First-principles data

- CoGeTa [Pnma]: r2SCAN electric field gradient (EFG) Vzz at tantalum nuclei -12.6 ×10²¹ V/m², asymmetry parameter η of the Ta EFG tensor 0.65, modulus of the tantalum nuclear quadrupole coupling e²Qq/h 967 MHz, frequency of the uppermost Ta NQR line 198 MHz, electric field gradient (EFG) Vzz at cobalt nuclei 1.98 ×10²¹ V/m², asymmetry parameter η of the Co EFG tensor 0.34
- Au₂GaZr(110) slab [Fm3̄m], slab thickness = 9.3 Å: HISS calculated bandgap energy 0.00 eV
- Br₅In₂V [Fmm2]: r²SCAN+U+rVV10 bulk interlayer spacing 4.91 angstrom, shortest distance between atoms in adjacent layers 3.40 angstrom
- K2ZnF4 [I4/mmm]: r2SCAN volume per atom 15.3 Å3/atom; vs measured: volume = 15.42 Å³/atom (diffraction)
- Ba₃S₅Ti [I4/mcm], hole-type charge carriers: HSE06 with spin–orbit coupling 900 K Seebeck coefficient when doped to 1e+18 carriers per cubic centimeter 676 μV/K, 900 K Seebeck coefficient when doped to 1e+19 carriers per cubic centimeter 478 μV/K, 900 K Seebeck coefficient when doped to 1e+20 carriers per cubic centimeter 288 μV/K, 900 K Seebeck coefficient when doped to 1e+21 carriers per cubic centimeter 127 μV/K
- CoNNi₂Zn [P4/mmm]: r2SCAN electric field gradient (EFG) Vzz at cobalt nuclei 2.23 ×10²¹ V/m², asymmetry parameter η of the Co EFG tensor 0.00, modulus of the cobalt nuclear quadrupole coupling e²Qq/h 22.6 MHz, frequency of the uppermost Co NQR line 4.85 MHz, electric field gradient (EFG) Vzz at nickel nuclei -4.44 ×10²¹ V/m², asymmetry parameter η of the Ni EFG tensor 0.86
- Ta3Mo2Fe [P4/mmm]: r²SCAN with spin–orbit coupling Fe orbital magnetic moment (spin quantization axis along c) 0.081 μB, orbital moment per Fe atom (M ∥ a) 0.073 μB
- Ni₂O₃ (nickelic oxide) [R3̄c]: r2SCAN bulk modulus B0 235 GPa
- monoclinic MgGeO₃(111̄) on top of rhombohedral YOF(0001): r²SCAN+rVV10 with HSE06 band edges valence band offset (MgGeO₃ relative to YOF) -0.54 eV, conduction band offset (MgGeO₃ relative to YOF) -2.62 eV
- La₃MnS₆ [Cmc2₁]: r²SCAN+rVV10 1D u_rms(La) at 298 K 0.103 angstrom, 1D u_rms(Mn) at 298 K 0.113 angstrom, 1D u_rms(S) at 298 K 0.115 angstrom
- Mg3Si2 [P43212], (100) surface, 5.2 Å film: r2SCAN surface energy per unit area 0.74 J/m²
- rock salt yttrium(III) nitride, Yᵢ defect, under the most favorable growth conditions for the defect: r²SCAN with HSE06 band edges (remark: further charges may be stable) charge-state +3 formation energy (EF at the VB maximum) 3.25 eV, charge-state +2 formation energy (EF at the VB maximum) 4.34 eV, charge-state +1 formation energy (EF at the VB maximum) 5.43 eV, charge-state 0 formation energy (EF at the VB maximum) 6.53 eV
- Au₃CaNi₂ [P6/mmm]: r2SCAN ΘD (elastic) 266.4 K
- Ga₄SSe₃ [Cm], Cm-type order, 50% pairs of dissimilar atoms: TM (remark: doubtful: it includes the strain energy of another functional's geometry) E_form -0.59 eV/atom
- Ir₄NiRh₄ [I4/mmm]: r2SCAN volume per atom 13.6 Å3/atom
- SrCa7Hf12O32 [Cm]: r2SCAN bulk modulus B0 124 GPa
- ZnGeAs₂ (zinc germanium diarsenide) [P4̄m2]: r²SCAN with spin–orbit coupling (remark: The undoped crystal's own electrons and holes change the coefficient by 10 μV/K or more up to 10²⁰ per cm³ at 300 K, up to 10²⁰ at 600 K and up to 10²⁰ at 900 K, and the second set's often at heavier doping and lower temperature too. Those values, of which some even have their sign reversed, hang on the overlap, and on giving electrons and holes the same relaxation time. r2SCAN can close a real gap) σaa/τ at zero doping and T = 300 K 10 ×10¹⁸ per Ω m s, σaa/τ at zero doping and T = 600 K 13 ×10¹⁸ per Ω m s, σaa/τ at zero doping and T = 900 K 17 ×10¹⁸ per Ω m s, undoped electrical conductivity over relaxation time along the c axis at 300 K 7.7 ×10¹⁸ per Ω m s, undoped electrical conductivity over relaxation time along the c axis at 600 K 9.8 ×10¹⁸ per Ω m s, undoped electrical conductivity over relaxation time along the c axis at 900 K 13 ×10¹⁸ per Ω m s
- CuO₄Sn₃ [P4mm], +2% biaxial strain in (001), no Poisson relaxation: vdW-DF average DOS within approximately ±0.4 eV of the Fermi level 0.273 states/eV per atom
- BaCuLa₂S₄ [Cmcm]: r²SCAN+rVV10 volume per atom 25.0 Å3/atom
- TlBrCl4 [C2/c]: r²SCAN+rVV10 shifted to the HSE06 gap calculated offset of the absorption onset above the band gap 0.29 eV, direct-transition absorption onset at α = 10 × 10⁴ cm⁻¹ 3.20 eV, direct-transition absorption coefficient α(589 nm) 0.00 per μm, ideal solar cell efficiency for a 0.5 μm thick absorber with direct absorption only 4.8 %
- monoclinic Rb₂PaF₇(111̄) with a tetragonal ZnGa₂Se₄(001) overlayer: r²SCAN+rVV10 separation work 0.539 J/m², closest atomic contact across the interface 1.92 angstrom, interface dipole (ID) 2.57 eV
- AsCa₂Rh₂ [C2/c]: r2SCAN 4d orbital population per Rh atom (occupied states) 8.7, normalized first moment of the occupied Rh 4d projected density of states about EF -2.19 eV, 4s orbital population per As atom (occupied states) 1.7, normalized first moment of the occupied As 4s projected density of states about EF -11.76 eV, 4p orbital population per As atom (occupied states) 3.8, normalized first moment of the occupied As 4p projected density of states about EF -4.13 eV
- Sb₄Te₃(101̄7) slab [R3̄m], outermost layer SbTe, subsurface Sb₂Te: r²SCAN+rVV10 work function φ 4.26 eV
- Al₄As₄CdO₄Zn₃ [P1]: PBEsol (remark: doubtful) static k value 15.6
- BiRuSe [P2₁/c]: HSE06 with spin–orbit coupling intrinsic σ/τ along the most conductive axis at 600 K 0.0039 ×10¹⁸ per Ω m s, intrinsic σ/τ along the most conductive axis at 900 K 0.099 ×10¹⁸ per Ω m s, second-highest principal conductivity over scattering time at 600 K without doping 0.0036 ×10¹⁸ per Ω m s, second-highest principal conductivity over scattering time at 900 K without doping 0.098 ×10¹⁸ per Ω m s, relaxation-time-normalized conductivity at 600 K (undoped, third-highest principal value) 0.0024 ×10¹⁸ per Ω m s, relaxation-time-normalized conductivity at 900 K (undoped, third-highest principal value) 0.061 ×10¹⁸ per Ω m s
- La₃Ni₂Y [C2/m]: r2SCAN electric field gradient (EFG) Vzz at yttrium nuclei 5.59 ×10²¹ V/m², asymmetry parameter η of the Y EFG tensor 0.02
- Mg₂O₃Zn [Cc], under biaxial strain of +2.4% in the (001) plane: PET-OMat-S (machine-learned potential) E_strain 10.22 meV atom⁻¹, average in-plane stress (σxx + σyy)/2 (tensile > 0) 5.402 GPa
- AlH₅C₆OCl₂ [P1̄]: r²SCAN+rVV10 electron density-of-states effective mass 3.1 m_e, effective density of states for electrons at T = 300 K 1.4e+20 cm⁻³, splitting between the lowest and second-lowest conduction bands 0.53 eV, hole effective mass mp* 2.4 m_e, valence band DOS mass 4.7 m_e, valence-band effective DOS at 300 K 2.6e+20 cm⁻³
- Ba2Ni3O8 [C2/m], at 600 K: r²SCAN+U phononic part of the thermal conductivity for heat flow along the crystallographic a axis 3.3 W m⁻¹ K⁻¹, κ_lat (b axis) 4.4 W m⁻¹ K⁻¹, c-axis lattice thermal conductivity 5.6 W m⁻¹ K⁻¹
- B₃RhV [Cmcm]: r2SCAN electronic density of states at the Fermi level N(EF) 0.30 per eV per atom
- CoLaN₃ [P1̄]: r2SCAN elastic constant C44 39.2 GPa, elastic constant C55 60.5 GPa, elastic constant C66 37.4 GPa, elastic constant C14 3.7 GPa, elastic constant C15 -60.0 GPa, elastic constant C16 -1.2 GPa
- Co₂Y₆Zn(100) slab [Immm], outermost layer Y, subsurface Y and Y₂Co₂Zn: r2SCAN surface energy per unit area 1.03 J/m²